Computed values

orthorhombic Ca3Rh2Ge7 (Cmmm, #65) by DFT (r2SCAN) -> bare intraband plasma frequency ħω_p 4.39 eV, minimum unscreened ħω_p over polarizations 2.49 eV, first (lowest) plasmon energy 15.54 eV, plasmonic figure of merit −ε′/ε″ at 633 nm 0.42, solar absorptance α_s (opaque) 38 %, T_vis of a 10 nm film 31 %
orthorhombic YAg2 (Imma, #74) by DFT (r2SCAN) -> main component V_zz of the EFG tensor at Y -0.38 ×10²¹ V/m², EFG asymmetry (Y) 0.47, main component V_zz of the EFG tensor at Ag 8.85 ×10²¹ V/m², EFG asymmetry (Ag) 0.29
tetragonal ScAgGe2 (P4/mmm, #123) by DFT (r2SCAN) -> hyperbolic spectral bandwidth Δ(ħω) 0.00 eV, average interband contribution to Im(ε) in the 800–2500 nm range 47
hexagonal GaN, defect pair of a Mg-for-Ga substitution and a Li interstitial by hybrid DFT (HSE06) -> E_bind (Fermi level at the valence band maximum, positive means attraction) 0.47 eV, E_bind (Fermi level in the middle of the gap, positive means attraction) 0.60 eV, E_bind (Fermi level at the conduction band minimum, positive means attraction) 0.60 eV, E_bind (neutral defects, positive means attraction) 3.67 eV
SnP4O12 (C2/c) by DFT (r2SCAN) -> main component V_zz of the EFG tensor at Sn -5.79 ×10²¹ V/m², EFG asymmetry (Sn) 0.58
amorphous LaOxNy (O:N = 87:13) by r²SCAN+rVV10 (remark: a learned potential made the glass; this method failed its lab check; its conductivities tend to be low) -> Allen-Feldman thermal conductivity at 100 K 0.441 W/mK, Allen-Feldman thermal conductivity at 150 K 0.560 W/mK, Allen-Feldman thermal conductivity at 200 K 0.632 W/mK, Allen-Feldman thermal conductivity at 250 K 0.677 W/mK, Allen-Feldman thermal conductivity at 400 K 0.738 W/mK, Allen-Feldman thermal conductivity at 500 K 0.755 W/mK
tetragonal LaBiS (I4/mmm, #139) by r²SCAN+rVV10 -> Re(ε) at 633 nm 3.3, imaginary part of the dielectric constant at a wavelength of 633 nm 5.2
monoclinic Ca2MnRhO6 (C2/m, #12) by r²SCAN+U -> density of states at the Fermi energy 0.37 per eV per atom
rhombohedral CaY2Ni9 (R-3m, #166) by DFT (r2SCAN) -> site-resolved magnetic moment (Ca) -0.04 μ_B, site-resolved magnetic moment (Y) -0.07 μ_B
Pb2InTaO6 (C2/m) by DFT (r2SCAN) -> electron occupation of the 5p subshell per indium atom 0.7, DOS-weighted average of E − E_VBM over occupied In 5p states -4.44 eV, electron occupation of the 5d subshell per tantalum atom 2.3, DOS-weighted average of E − E_VBM over occupied Ta 5d states -3.94 eV, electron occupation of the 2p subshell per oxygen atom 4.9, DOS-weighted average of E − E_VBM over occupied O 2p states -2.41 eV
EuMgNiH4 (P213) by DFT (r2SCAN) -> bulk modulus B 54 GPa
monoclinic BaAl2Si2O8 (P21/c, #14), at 600 kelvin by DFT (r2SCAN) -> lattice contribution to the thermal conductivity along a within one grain of size 100 nm 2.0 W/mK, intragranular κ_lat along the b axis (grain size 100 nm) 1.8 W/mK, single-grain lattice thermal conductivity κ_l (c axis, 100 nm grain) 1.7 W/mK
monoclinic Ba2TiO4 (P21/c, #14) by r²SCAN+D4 -> formation energy per atom -3.3 eV atom⁻¹ [measured: formation enthalpy = -2243 kJ/mol]
cubic PbTiO3 (Pm-3m), neutral O vacancy by DFT (r2SCAN) -> net magnetic moment of the vacancy supercell relative to the pristine supercell 0.00 μ_B
trigonal Ga6N2P3As (P3m1, #156), biaxial ε_∥ = +1%, (0001) plane by DFT (PBEsol) -> DOS near E_F (about ±0.4 eV) 0.064 states/eV per atom, strain energy 2.093 meV/atom, mean biaxial stress (tension positive) 1.913 GPa
tetragonal MgCdZn2O4 (I-4m2, #119) by DFT-LDA -> conduction-band effective mass 0.21 m₀
monoclinic AgMgNiCl6 (C2/c, #15) by hybrid DFT (HSE06) -> calculated band gap 0.6 eV
gamma-Ca2SiO4, O vacancy, Wyckoff position 8d at (0.16, 0.56, 0.3), chemical potential limit that minimizes the defect formation energy by r²SCAN with HSE06 band edges (remark: further charges may be stable) -> ΔH_f (E_F = E_VBM + E_g/2) 0.61 eV
orthorhombic FeUSe3 (Cmcm, #63) by DFT (r2SCAN) -> V/N 22 Å^3/atom [measured: volume = 21.98 Å³/atom (297 K, diffraction)]
trigonal ThAm2O6 (P-3m1, #164) by DFT (r2SCAN) -> bare intraband plasma frequency ħω_p 1.86 eV, minimum unscreened ħω_p over polarizations 0.50 eV, first (lowest) plasmon energy 1.05 eV, spectral width of the transmission window above the plasmon 0.00 eV, solar absorptance α_s (opaque) 79 %, T_vis of a 10 nm film 88 %
cubic Cs2CaPuCl6 (Fm-3m, #225) by r²SCAN+rVV10 -> magnetization 0.21 T
monoclinic Ca4SeS3 (P2/c, #13) by DFT (r2SCAN) -> elastic modulus c11 111 GPa, elastic modulus c12 29.4 GPa, elastic modulus c13 35.8 GPa, elastic modulus c22 111 GPa, elastic modulus c23 35.9 GPa, elastic modulus c33 105 GPa
orthorhombic CsLiAmO3 (Cmcm, #63) by DFT (r2SCAN) -> transport spin polarization P_t 100 %
C-type Y2O3 by r²SCAN, Reuss's bound at 300 K -> bulk modulus B 144 GPa [measured: bulk modulus = 146 GPa (powder, equation of state)]